LiCrGe2O6 pyroxene; r²SCAN+U; μ_spin(Cr): 2.40 μB; vs measured: ordered moment 2.33 μB (for Cr)